{"formula": "FeSi-type CoSi", "xc": "the RPA on the bulk modulus (on r²SCAN's orbitals)", "bulk modulus K calculated within the RPA [GPa]": 231, "experiment": "bulk modulus 207 GPa"}
{"formula": "LaAsS3", "sg": "Pna21", "xc": "the RPA on the bulk modulus (on r²SCAN's orbitals)", "bulk modulus K calculated within the RPA [GPa]": 52.5}